First-principles data

CH7Ga3O (P-1), -3.6% biaxial strain in the (010) plane, other dimensions held
functional: LDA
theoretical energy band gap: 2.37 eV

CSi5Y8 (I-4)
functional: MS-PBEl
theoretical energy band gap: 0.00 eV

Au2AgSb (Pmc21)
functional: HSE06
theoretical energy band gap: 0.00 eV

BrInSb2Se4 (C2/m)
functional: HSE06
theoretical energy band gap: 1.60 eV
experimental value: band gap = 1.35 eV (UV-vis diffuse reflectance)

BrFGe (P21/m)
functional: HSE06
theoretical energy band gap: 3.23 eV

BiO4Sc (P2/c)
functional: evGW0
theoretical energy band gap: 2.91 eV

CuNbO3 (C2/m)
functional: HSE06
theoretical energy band gap: 2.21 eV
experimental value: band gap = 1.89 eV (powder, diffuse reflectance)

CN2Ta3Zr3 (P3m1), on the lattice of Ta3Nb3CN2
functional: r2SCAN+SOC
theoretical energy band gap: 0.00 eV